{"compound": "SrMgCoF₆", "space_group": "P3̄1c", "method": "r2SCAN+U", "vibrational contribution to the entropy at 50 K [J/(mol K)]": 18.0, "vibrational contribution to the entropy at 100 K [J/(mol K)]": 62.1, "vibrational contribution to the entropy at 200 K [J/(mol K)]": 151.2, "vibrational contribution to the entropy at 298 K [J/(mol K)]": 222.3, "vibrational contribution to the entropy at 600 K [J/(mol K)]": 366.3, "vibrational contribution to the entropy at 1000 K [J/(mol K)]": 478.8}
{"compound": "MgZn2-type KAu₂", "method": "r2SCAN", "vibrational contribution to the entropy at 50 K [J/(mol K)]": 29.1, "vibrational contribution to the entropy at 100 K [J/(mol K)]": 66.6, "vibrational contribution to the entropy at 200 K [J/(mol K)]": 114.0, "vibrational contribution to the entropy at 298 K [J/(mol K)]": 142.8, "vibrational contribution to the entropy at 600 K [J/(mol K)]": 194.7, "vibrational contribution to the entropy at 1000 K [J/(mol K)]": 232.8}
{"compound": "NaZnHP₂O₇", "space_group": "P1̄", "method": "r2SCAN", "vibrational contribution to the entropy at 50 K [J/(mol K)]": 14, "vibrational contribution to the entropy at 100 K [J/(mol K)]": 53, "vibrational contribution to the entropy at 200 K [J/(mol K)]": 132, "vibrational contribution to the entropy at 298 K [J/(mol K)]": 199, "vibrational contribution to the entropy at 600 K [J/(mol K)]": 352, "vibrational contribution to the entropy at 1000 K [J/(mol K)]": 487}
{"compound": "Sr₆TeSe₂S₃", "space_group": "C2/m", "method": "r2SCAN+rVV10", "vibrational contribution to the entropy at 50 K [J/(mol K)]": 53, "vibrational contribution to the entropy at 100 K [J/(mol K)]": 168, "vibrational contribution to the entropy at 200 K [J/(mol K)]": 342, "vibrational contribution to the entropy at 298 K [J/(mol K)]": 455, "vibrational contribution to the entropy at 600 K [J/(mol K)]": 659, "vibrational contribution to the entropy at 1000 K [J/(mol K)]": 811}
{"compound": "Ca₂Nb₂O₇ (calcium pyroniobate)", "space_group": "C2/m", "method": "r2SCAN", "vibrational contribution to the entropy at 50 K [J/(mol K)]": 16, "vibrational contribution to the entropy at 100 K [J/(mol K)]": 58, "vibrational contribution to the entropy at 200 K [J/(mol K)]": 151, "vibrational contribution to the entropy at 298 K [J/(mol K)]": 227, "vibrational contribution to the entropy at 600 K [J/(mol K)]": 390, "vibrational contribution to the entropy at 1000 K [J/(mol K)]": 524, "observed": "Ca2Nb2O7 (P21): standard entropy 212.4 J/(mol K) (298.15 K, relaxation calorimetry)"}
{"compound": "SnSbO₄", "space_group": "Cmmm", "method": "r2SCAN", "vibrational contribution to the entropy at 50 K [J/(mol K)]": 8.4, "vibrational contribution to the entropy at 100 K [J/(mol K)]": 31.2, "vibrational contribution to the entropy at 200 K [J/(mol K)]": 81.0, "vibrational contribution to the entropy at 298 K [J/(mol K)]": 123.6, "vibrational contribution to the entropy at 600 K [J/(mol K)]": 215.4, "vibrational contribution to the entropy at 1000 K [J/(mol K)]": 288.6}
{"compound": "MgHgS2", "space_group": "R3m", "method": "r2SCAN", "vibrational contribution to the entropy at 50 K [J/(mol K)]": 28.0, "vibrational contribution to the entropy at 100 K [J/(mol K)]": 56.4, "vibrational contribution to the entropy at 200 K [J/(mol K)]": 104.8, "vibrational contribution to the entropy at 298 K [J/(mol K)]": 139.2, "vibrational contribution to the entropy at 600 K [J/(mol K)]": 205.6, "vibrational contribution to the entropy at 1000 K [J/(mol K)]": 255.6}
{"compound": "NaHgPO₄", "space_group": "Cmcm", "method": "r2SCAN", "vibrational contribution to the entropy at 50 K [J/(mol K)]": 19.6, "vibrational contribution to the entropy at 100 K [J/(mol K)]": 53.2, "vibrational contribution to the entropy at 200 K [J/(mol K)]": 112.7, "vibrational contribution to the entropy at 298 K [J/(mol K)]": 158.9, "vibrational contribution to the entropy at 600 K [J/(mol K)]": 258.3, "vibrational contribution to the entropy at 1000 K [J/(mol K)]": 341.6}
{"compound": "LaO2", "space_group": "P-1", "method": "r2SCAN", "vibrational contribution to the entropy at 50 K [J/(mol K)]": 6.9, "vibrational contribution to the entropy at 100 K [J/(mol K)]": 22.8, "vibrational contribution to the entropy at 200 K [J/(mol K)]": 53.7, "vibrational contribution to the entropy at 298 K [J/(mol K)]": 77.4, "vibrational contribution to the entropy at 600 K [J/(mol K)]": 124.8, "vibrational contribution to the entropy at 1000 K [J/(mol K)]": 162.0}
{"compound": "Ba₂GaGeN", "space_group": "P2₁/m", "method": "r2SCAN+rVV10", "vibrational contribution to the entropy at 50 K [J/(mol K)]": 28.0, "vibrational contribution to the entropy at 100 K [J/(mol K)]": 75.0, "vibrational contribution to the entropy at 200 K [J/(mol K)]": 143.0, "vibrational contribution to the entropy at 298 K [J/(mol K)]": 188.0, "vibrational contribution to the entropy at 600 K [J/(mol K)]": 271.5, "vibrational contribution to the entropy at 1000 K [J/(mol K)]": 334.5}
{"compound": "rutile SnO2", "space_group": "P42/mnm", "method": "r2SCAN", "vibrational contribution to the entropy at 50 K [J/(mol K)]": 2.4, "vibrational contribution to the entropy at 100 K [J/(mol K)]": 11.4, "vibrational contribution to the entropy at 200 K [J/(mol K)]": 33.3, "vibrational contribution to the entropy at 298 K [J/(mol K)]": 52.8, "vibrational contribution to the entropy at 600 K [J/(mol K)]": 96.9, "vibrational contribution to the entropy at 1000 K [J/(mol K)]": 132.9, "observed": "standard entropy 49 J/(mol K) (298 K)"}
{"compound": "Ba2ErSbO6", "space_group": "Fm-3m", "method": "r2SCAN", "vibrational contribution to the entropy at 50 K [J/(mol K)]": 22, "vibrational contribution to the entropy at 100 K [J/(mol K)]": 76, "vibrational contribution to the entropy at 200 K [J/(mol K)]": 174, "vibrational contribution to the entropy at 298 K [J/(mol K)]": 250, "vibrational contribution to the entropy at 600 K [J/(mol K)]": 405, "vibrational contribution to the entropy at 1000 K [J/(mol K)]": 528}